Calculated properties

Zr5ZnSb3 (space group P6_3/mcm, #193) was studied in r2SCAN, where its electrical resistivity along the a axis at 300 K equals 55 μΩ cm and its resistivity ρc at T = 300 K equals 38 μΩ cm.

NbPd6Zn (space group P4/mmm) was studied in r2SCAN, where its electrical resistivity along the a axis at 300 K equals 14 μΩ cm and its resistivity ρc at T = 300 K equals 35 μΩ cm.

Within PBEsol, Fe5Ir (space group Cmmm, #65) is found to have an electrical resistivity along the a axis at 300 K of 11 μΩ cm, an electrical resistivity along the b axis at 300 K of 12 μΩ cm and a resistivity ρc at T = 300 K of 12 μΩ cm.

Sc2AsS (space group R-3m, #166) was studied in r2SCAN, where its electrical resistivity along the a axis at 300 K equals 19 μΩ cm and its resistivity ρc at T = 300 K equals 18 μΩ cm.

D019 ZrNi3 was studied in r2SCAN, where its electrical resistivity along the a axis at 300 K equals 26 μΩ cm and its resistivity ρc at T = 300 K equals 16 μΩ cm.

hexagonal magnesium diboride was studied in r2SCAN, where its electrical resistivity along the a axis at 300 K equals 6.5 μΩ cm and its resistivity ρc at T = 300 K equals 6.3 μΩ cm. Experimentally, it has a resistivity of 9.6 μΩ cm (polycrystal, 300 K) and a resistivity of 10 μΩ cm (AlB2 type, 300 K, clean sample).

CoGa2Al6 (space group P-62m, #189) was studied in r2SCAN, where its electrical resistivity along the a axis at 300 K equals 26 μΩ cm and its resistivity ρc at T = 300 K equals 14 μΩ cm.

Within r2SCAN, TbPdGa (space group Pnma, #62) is found to have an electrical resistivity along the a axis at 300 K of 41 μΩ cm, an electrical resistivity along the b axis at 300 K of 41 μΩ cm and a resistivity ρc at T = 300 K of 72 μΩ cm.

Within r2SCAN, YNi3Ga2 (space group P6/mmm, #191) is found to have an electrical resistivity along the a axis at 300 K of 81 μΩ cm and a resistivity ρc at T = 300 K of 9.0 μΩ cm.

Ti5As3 (space group Pnma, #62) was studied in PBEsol, where its electrical resistivity along the a axis at 300 K equals 270 μΩ cm, its electrical resistivity along the b axis at 300 K equals 290 μΩ cm and its resistivity ρc at T = 300 K equals 300 μΩ cm.

HfZr2N (space group Cmc2_1, #36) was studied in r2SCAN, where its electrical resistivity along the a axis at 300 K equals 39 μΩ cm, its electrical resistivity along the b axis at 300 K equals 140 μΩ cm and its resistivity ρc at T = 300 K equals 64 μΩ cm.

ThCu2Si2 (space group I4/mmm) was studied in r2SCAN, where its electrical resistivity along the a axis at 300 K equals 22 μΩ cm and its resistivity ρc at T = 300 K equals 33 μΩ cm.

LaNiSi (space group I4_1md, #109) was studied in r2SCAN, where its electrical resistivity along the a axis at 300 K equals 100 μΩ cm and its resistivity ρc at T = 300 K equals 160 μΩ cm.

eta-AuSn4 (space group Ccce) was studied in PBEsol + spin-orbit coupling, where its electrical resistivity along the a axis at 300 K equals 28 μΩ cm, its electrical resistivity along the b axis at 300 K equals 32 μΩ cm and its resistivity ρc at T = 300 K equals 32 μΩ cm.

Within r2SCAN, Nb5Ge3B (space group P6_3/mcm, #193) is found to have an electrical resistivity along the a axis at 300 K of 51 μΩ cm and a resistivity ρc at T = 300 K of 37 μΩ cm.

LaNi4B (space group P6/mmm, #191) was studied in r2SCAN, where its electrical resistivity along the a axis at 300 K equals 51 μΩ cm and its resistivity ρc at T = 300 K equals 13 μΩ cm.